Measured properties

Rb2MnS2 (Ibam, Z = 4, diffraction) by measurement -> cell volume 588.9 Å³
Li15Pd4 (cubic I-43d, I-43d, 76 atoms per cell, powder) by measurement -> cell volume 1217 Å³